DFT results

Y2CuAl3 [P6_3/mmc]
functional: DFT (r2SCAN)
electric field gradient Vzz at Y: 3.75 ×10²¹ V/m²
ηQ(Y): 0.00
electric field gradient Vzz at Cu: 1.47 ×10²¹ V/m²
ηQ(Cu): 0.00
magnitude of CQ(Cu): 7.81 MHz
max. NQR freq. (Cu): 3.91 MHz

Cu5FeAlRh5O13 [P3m1]
functional: r2SCAN+U
modulus of elasticity: 140 GPa

MnCo2 [Cmmm]
functional: DFT (r2SCAN)
net magnetic moment μ: 2.30 μ_B/atom

C15H14O6 [P2_1]
functional: r2SCAN+rVV10
distance to the convex hull: 313 meV atom⁻¹
E_coh: 4.98 eV per atom
theoretical density: 1.56 g/cc

FeAg2ZnO4 [P2/m], collinear up-up-down state
functional: DFT (PBEsol)
net magnetic moment μ: 0.08 μ_B/atom

SrMgSi [Pnma], N on Si's site, in the growth that favours it most
functional: r2SCAN with HSE06 band edges
defect formation energy with EF halfway between the VBM and CBM: 1.84 eV

RbLa2CuSe3S [Cmcm]
functional: r2SCAN+rVV10
shortest Cu–S bond length: 2.43 angstrom
shortest Cu–Se bond length: 2.46 angstrom
shortest La–S bond length: 2.81 angstrom
shortest La–Se bond length: 2.96 angstrom
shortest Rb–S bond length: 3.36 angstrom

BaSrRhIn [R3m]
functional: r2SCAN+rVV10
magnitude of CQ(Sr): 0.954 MHz
max. NQR freq. (Sr): 0.159 MHz
electric field gradient Vzz at Rh: 5.70 ×10²¹ V/m²
ηQ(Rh): 0.00
electric field gradient Vzz at In: 17.9 ×10²¹ V/m²
ηQ(In): 0.00

C6H4Cl2MnN2 [P2_1/c]
functional: r2SCAN+rVV10
Weiss constant θ: -23 K

Ag4CdSi2Te7 [C2]
functional: DFT (r2SCAN)
theoretical density: 5.71 g/cc
E_hull (compound itself excluded from the hull): 5 meV atom⁻¹
E_coh: 2.87 eV per atom

Rb2NaIrO6 [Fm-3m]
functional: DFT (r2SCAN)
E_f: -1.13 eV per atom

Fe2SBr2 [Fmm2]
functional: DFT (r2SCAN)
volume: 21.7 A^3/atom

Sr2SbI [R-3m]
functional: DFT (r2SCAN)
volume: 40.3 A^3/atom

P6_3/mmc AuSn(0001) grown on Fm-3m SrO(100)
functional: r2SCAN+rVV10
minimum interfacial distance: 2.18 angstrom
dipole-induced potential shift at the interface: 2.00 eV

SrCaZnSb2 [Cmc2_1]
functional: r2SCAN+rVV10
electron density-of-states effective mass: 0.42 mₑ
NC (300 K): 6.9e+18 cm^-3
CB1–CB2 separation: 1.23 eV
effective mass (holes): 0.33 mₑ
hole density-of-states effective mass: 0.55 mₑ
VB effective density of states at 300 K: 1e+19 cm^-3

Mg2Ir3Zn3 [Amm2], Ag substituting for Ir (site 2 of 2), 1 in 9
functional: hybrid DFT (HSE06)
average DOS within approximately ±0.4 eV of the Fermi level: 0.232 states/eV per atom

C14H8I2 [C2/c]
functional: r2SCAN+rVV10
volume: 11.9 A^3/atom
observed: volume = 12.26 Å³/atom (223 K, diffraction)

Hf0.233Zr0.767S3 [P2_1/m], randomly substituted solid solution
functional: r2SCAN+rVV10
E_f: -1.43 eV per atom

corundum-type Mg4Ta2O9 [P-3c1], aluminum at the magnesium position (AlMg), crystallographic site 4d, x/a = 1/3, y/b = 2/3, z/c = 0.31
functional: hybrid DFT (HSE06)
remark: further charges may be stable
zero-phonon line for hole capture in charge state 0: 5.35 eV
relaxation energy for hole capture in charge state 0: 1.28 eV
average phonon energy for hole capture in charge state 0: 73 meV
lower bound on the Huang–Rhys factor S for hole capture in charge state 0: 17.6
classical hole capture barrier from the configuration coordinate diagram (initial charge 0): 3.25 eV
vertical emission energy for radiative hole capture by the 0 state: 4.08 eV

monolayer PtSe2 on Ir(111)
functional: r2SCAN+rVV10 with HSE06 band edges
remark: this method failed a lab check: a barrier's change between two contacts, against spectra
n-type SBH: 1.14 eV
p-type SBH: 0.597 eV

C7H5Br2NS [P2_1/c]
functional: r2SCAN+rVV10
effective electron mass at 7° to the a* axis: 1.7 mₑ
electron effective mass along the b axis: 3.3 mₑ
effective electron mass at 7° to the c direction: 11 mₑ

Li3NpHf2S6 [C2/m]
functional: DFT (r2SCAN)
density of states at the Fermi level with spin-orbit coupling: 0.26 per eV per atom

BaGa2B2O7 [Cmcm]
functional: DFT (r2SCAN)
average linear thermal expansion coefficient at 200 K: 5.6 ×10⁻⁶ K⁻¹
average linear thermal expansion coefficient at 300 K: 6.8 ×10⁻⁶ K⁻¹
average linear thermal expansion coefficient at 400 K: 7.4 ×10⁻⁶ K⁻¹
average linear thermal expansion coefficient at 500 K: 7.8 ×10⁻⁶ K⁻¹
average linear thermal expansion coefficient at 700 K: 8.3 ×10⁻⁶ K⁻¹
average linear thermal expansion coefficient at 1000 K: 8.6 ×10⁻⁶ K⁻¹

Bi2ZrF11 [Ibam]
functional: DFT (r2SCAN)
number of electrons in occupied 6s states per Bi atom: 1.7
occupied Bi 6s band center relative to the Fermi level: -7.36 eV
number of electrons in occupied 6p states per Bi atom: 0.9
occupied Bi 6p band center relative to the Fermi level: -4.76 eV
number of electrons in occupied 4d states per Zr atom: 1.4
occupied Zr 4d band center relative to the Fermi level: -4.23 eV

Ba6Au5P [Immm]
functional: DFT (r2SCAN)
mean Bader charge on barium atoms: 1.26 e
mean Bader charge on gold atoms: -1.17 e
mean Bader charge on phosphorus atoms: -1.73 e

TaNbW4Mo2 [P-4m2]
functional: DFT (r2SCAN)
ωp: 6.37 eV
Fermi-surface rms average of vF: 7.55 ×10⁵ m/s
electrical resistivity times electron MFP: 10.4 ×10⁻¹⁶ Ω m²
minimum unscreened plasma frequency: 6.21 eV
largest principal plasma frequency: 6.68 eV
resistivity scaling figure of merit ρλ for the best axis: 9.53 ×10⁻¹⁶ Ω m²

CuAg [Pmma]
functional: DFT (r2SCAN)
reflectance (589 nm): 75.37 %
n at 589 nm: 0.942
extinction coefficient κ (λ = 589 nm): 3.395
extinction coefficient κ (λ = 193 nm): 1.333

HfCoP [Pnma], p-type carriers
functional: HSE06 + SOC
300 K Seebeck coefficient when doped to 1e+18 carriers per cubic centimeter: -27 uV/K
300 K Seebeck coefficient when doped to 1e+19 carriers per cubic centimeter: -26 uV/K
300 K Seebeck coefficient when doped to 1e+20 carriers per cubic centimeter: -9 uV/K
300 K Seebeck coefficient when doped to 1e+21 carriers per cubic centimeter: 64 uV/K

Cs2NaMnI6 [P-3m1]
functional: r2SCAN+U+rVV10
net magnetic moment μ: 0.40 μ_B/atom

Mg6VZnO8 [P4/mmm], neutral vacancy on the magnesium sublattice (v_Mg) (site 3 of 3), 32-atom host supercell, chemical potentials taken from the elemental phases
functional: r2SCAN+D3(BJ)-ATM
formation enthalpy: 3.04 eV

Pd3Cr/a-SiO2
functional: r2SCAN with HSE06 band edges
remark: a learned potential made the glass; doubtful
p-type SBH: 4.65 eV

LaIr2P2 [I4/mmm]
functional: DFT (r2SCAN)
wavelength of the reflectance dip: 420 nm
reflectivity at the bottom of the spectral dip: 35 %